VASP (PBEsol with hybrid band edges) gives Ga-doped GeSi (30% Si, [Ga] = 10^20.35 cm⁻³) grown at 700 °C (remark: in holes, at the solubility limit) a doping limit in cm⁻³ (log10) of 20.19.

PET-OMAD-S (machine-learned potential) gives AlWCN (P3m1) a Hill shear modulus of 51.49 GPa, a VRH Young's modulus of 143.1 GPa, an elastic constant C$_{11}$ of 311.5 GPa, an elastic constant C$_{12}$ of 176.4 GPa, an elastic constant C$_{13}$ of 144.8 GPa and an elastic constant C$_{33}$ of 403.6 GPa.

r2SCAN gives silicon (Si) (I$\bar{4}$2d) a formation enthalpy of 0.26 eV atom⁻¹.

GW (G₀W₀@PBE) gives zinc blende ZnS (under uniaxial strain of -1.5% in the [111] direction) a computed VBM–CBM gap of 3.34 eV. Experiment gives unstrained ZnS (sphalerite, F-43m) a band gap of 3.6 eV.

HSE06@PBE predicts that zinc silicon nitride (ZnSiN$_2$) (R3m) (+1.5% isotropic strain within the (0001) plane) has a computed VBM–CBM gap of 2.03 eV.

strained cells' levels (r²SCAN, without spin-orbit coupling) predicts that KNaNb$_2$N$_4$ (I$\bar{4}$) (temperature: 300, bands: hse06, carriers: holes, doping: 19) has a deformation potential E$_{def}$ of the valence band of 2.8 eV.

HSE06 predicts that RbZn$_2$AsTe (I4mm) has an atomic volume of 27.7 Å³/atom.

PBEsol predicts that zircon-type lutetium phosphate has a K$_0$ of 157 GPa. When LuPO4 (I41/amd) is measured, the bulk modulus is 169.3 GPa (Hill average of elastic constants measured by Brillouin scattering).

PET-OMat-S (machine-learned potential) gives InGaN2 (P3m1) (P3m1 order with 12% unlike pairs) a total energy with respect to the P3m1 configuration with 25% unlike-atom pairs of 0.253 meV per atom.

r²SCAN+D4 gives NeP$_2$ (P6$_3$/mmc) a net magnetization of 0.00 Bohr magnetons per atom.

PBEsol predicts that CaGaO (P4/nmm) has a free-carrier plasma energy averaged over all directions of 5.984 eV, a basal-plane Drude plasma energy ħω_p of 7.283 eV, a Drude plasma energy ħω_p along the c axis of 1.156 eV, a bulk resistivity × MFP, directional mean of 15.66 10⁻¹⁶ Ω m², a basal-plane ρλ of 10.66 10⁻¹⁶ Ω m² and an out-of-plane (c-axis) ρλ product of 256.2 10⁻¹⁶ Ω m².

r2SCAN predicts that Na$_2$TiO$_3$ (C2/m) has a ρ$_{calc}$ of 3.60 g cm⁻³, an energy above the convex hull of competing phases of 6 meV per atom and a cohesive energy per atom of 5.22 eV atom⁻¹. In experiments on Na2TiO3 (phase not stated), the density is 3.19 g/cm³.

r2SCAN gives LaNiP (P6$_3$/mmc) a r2SCAN plasma frequency of 2.36 eV, a r2SCAN resistivity of a square wire of width 8 nm at 300 K of 71.8 μΩ·cm, a r2SCAN electron-phonon resistivity at 77 K in the Ziman approximation of 10.18 μΩ·cm, a phonon-limited temperature coefficient of resistivity α (r2SCAN, 300 K) of 0.37 % per K, an electron transport lifetime τ$_{tr}$ at 300 K (Drude model, r2SCAN) of 13.0 fs and a ratio of the largest to the smallest principal resistivity of 4.82.

MACE-MPA-0 (machine-learned potential) gives germanium dioxide (GeO$_2$) (I4$_1$/amd) a lowest zone-center optical phonon frequency (negative if imaginary) of 185.6 1/cm.

r2SCAN predicts that MnGeO3 (C2/c) has a largest site-resolved magnetic moment of 4.17 Bohr magnetons, a saturation magnetic polarisation J$_s$ of 0.00 T and an energy gain of the FM state over the most stable alternative spin configuration of -26 meV per magnetic atom. In experiments on MnGeO3 (C2/c), the ordered moment is 4.29 μB (for Mn, 4 K, neutron powder diffraction).

HSE06 gives lead metastannate (PbSnO$_3$) (R32) a computed E$_g$ (direct) of 2.483 eV. Measurements on PbSnO3 (Fd-3m) find a band gap of 2.8 eV (powder, UV-vis diffuse reflectance).